Simulation summary

Zn10Ni3O16 (Cmce); r²SCAN+U; volume: 10.0 Å³ per atom
Al1 Cl4 Hg2 Sb1 (Pbcn, no. 60); r²SCAN+rVV10; nearest neighbours (Al–Cl): 2.12 Å; nearest neighbours (Hg–Sb): 2.68 Å
As4 B2 Ga1 In1 (Amm2, no. 38); AM05; energy of formation: 0.12 eV per atom
Ag3NiSb3S8 (R-3m); r2SCAN; states at the Fermi level per eV per atom of its element (Ag 4d): 0.11; states at the Fermi level per eV per atom of its element (Ni 3d): 0.12; states at the Fermi level per eV per atom of its element (Sb 5s): 0.21; states at the Fermi level per eV per atom of its element (Sb 5p): 0.060; states at the Fermi level per eV per atom of its element (S 3p): 0.29
Mn7 Pd9 (I4/mmm, no. 139); r2SCAN; electrons per atom (filled shells, Mn 3d): 5.4; band centre from the Fermi level (filled shells, Mn 3d): -3.27 eV; electrons per atom (filled shells, Pd 4d): 9.4; band centre from the Fermi level (filled shells, Pd 4d): -3.01 eV
Cr1 Mo1 Nb2 (P4/mmm, no. 123); PBEsol (remark: without LO-TO splitting); top optical phonon: 275 cm⁻¹
ZrFeRhAl (F-43m); r2SCAN (remark: may be too low, without LO-TO splitting); highest phonon frequency: 355 cm-1
CaMn3(CO3)4 (R32); r²SCAN+U; field gradient Vzz (Ca): -1.66 ×10²¹ V/m²; field gradient's asymmetry (Ca): 0.00; quadrupole coupling size (Ca): 1.64 MHz; highest NQR line (Ca): 0.351 MHz; field gradient Vzz (Mn): -1.35 ×10²¹ V/m²; field gradient's asymmetry (Mn): 0.03
Ba2 Ni3 O8 (C2/m, no. 12); r²SCAN+U; rms displacement at 298 K (O, a): 0.092 Å; rms displacement at 298 K (O, b): 0.084 Å; rms displacement at 298 K (O, c): 0.084 Å
Al1 In1 Mn1 Te4 (I-4, no. 82); r²SCAN+rVV10; electrons per atom (filled shells, Mn 3d): 5.4; band centre from the valence band top (filled shells, Mn 3d): -3.00 eV; electrons per atom (filled shells, In 5s): 1.1; band centre from the valence band top (filled shells, In 5s): -5.87 eV; electrons per atom (filled shells, In 5p): 1.7; electrons per atom (filled shells, Al 3p): 1.8
Cd2 Eu5 O1 Sb5 (Cmcm, no. 63); r²SCAN+rVV10; volume: 27.8 Å³ per atom [observed: volume 29.04 Å³/atom (120 K, diffraction)]
GaGeS (R-3m), electrons; HSE06 + spin-orbit coupling; highest power factor over relaxation time (300 K): 1.9 ×10¹⁰ W/(m K² s); highest power factor over relaxation time (600 K): 12 ×10¹⁰ W/(m K² s); highest power factor over relaxation time (900 K): 31 ×10¹⁰ W/(m K² s)
Sr2ZrPd3As4 (P-4m2); r2SCAN; permittivity at 633 nm (ε1): 4.7; permittivity at 633 nm (ε2): 12
Al1 Au1 Sr2 (P2<sub>1</sub>/m, no. 11); r2SCAN; states at Fermi level with spin-orbit coupling: 0.66 per eV per atom
Hg5 Se4 Te1 (R3m, no. 160), +2.4% uniaxial strain parallel to [0001]; SevenNet-0 (machine-learned potential); lowest optical phonon at the zone centre (negative if imaginary): 14.31 cm⁻¹
beta-LiVO(PO<sub>4</sub>), T/K = 300; r²SCAN+U; frequency below which heat is carried in 100 nm grains (50%): 93 cm-1; frequency below which heat is carried in 100 nm grains (90%): 373 cm-1
B6 Mg4 O12 S1(411) surface (I-43m, no. 217); r2SCAN; surface energy: 1.34 J/m²
F6 Rb1 Sn1 Tl1 (P-31c, no. 163); r2SCAN; electron mass (in the ab plane): 1.9 m_e; electron mass (along c): 0.35 m_e
AgWSbO6 (P-31c), at 300 K; r2SCAN; lattice thermal conductivity (a): 2.9 W/(m K); lattice thermal conductivity (b): 2.9 W/(m K); lattice thermal conductivity (c): 0.83 W/(m K)
Se4 Ti3 (P6<sub>3</sub>/m, no. 176); HSE06; sizes of the largest moments within atomic spheres (Ti): 1.06 μB
Ge2 Nd1 Ru2(001) surface (I4/mmm, no. 139), top layer half a layer of Nd, then Ge; r2SCAN; surface energy: 1.25 J/m²
Ba2PrSbO6 (Fm-3m); r²SCAN shifted to the HSE06 gap (remark: 4f levels left out); refractive index at long wavelengths: 1.94; electronic permittivity: 3.78; refractive index at 589 nm: 1.98; Abbe number: 41; onset of direct absorption at 1 per μm: 6.29 eV; theoretical onset above band gap: 0.60 eV
tetragonal scheelite BiVO<sub>4</sub>; r2SCAN; shear modulus: 47 GPa; Young's modulus: 126 GPa
pyrite-type SiP<sub>2</sub>; HSE06; theoretical band gap: 0.00 eV [observed: SiP2 (Pnma): optical gap 2.06 eV (5.5 K, A-exciton photoluminescence)]
Ir1 Rh1 Sr1 (Imma, no. 74), 193Ir Mössbauer resonance; r2SCAN; isomer shift against Ir metal (Ir): 1.59 mm/s
Cd6 H2 O19 Si6 (P-1, no. 2); r2SCAN; mean Bader basin volume (Cd): 15.2 Å³; mean Bader basin volume (H): 2.8 Å³; mean Bader basin volume (Si): 2.8 Å³; mean Bader basin volume (O): 16.2 Å³
Ga1 Pt1 S8 W4 (F-43m, no. 216); HSE06; theoretical band gap: 0.00 eV
orthorhombic ZnSiN<sub>2</sub>, C<sub>N</sub>, 4a position (0.11, 0.15, 0.41), optimal growth conditions for forming this defect; r²SCAN with HSE06 band edges; formation energy with Fermi level in mid gap: 2.01 eV
Ce1 F1 O1 (P4/nmm, no. 129); r²SCAN+U; mean Bader charge (Ce): 2.19 e; mean Bader charge (O): -1.35 e; mean Bader charge (F): -0.84 e
Cs1 K1 Li4 Sb2 (Pmm2, no. 25); r²SCAN+rVV10; electron mass (along b): 0.24 m_e; electron mass (along c): 0.30 m_e; electron mass (along a): 0.49 m_e
Cu8 O7 (I-4m2, no. 119); r2SCAN; percent change of axes for 1 percent of volume (a): 0.43; percent change of axes for 1 percent of volume (c): 0.14
Sc4 Si1 Te1 (C2/c, no. 15); r2SCAN; states at the Fermi level: 0.54 per eV per atom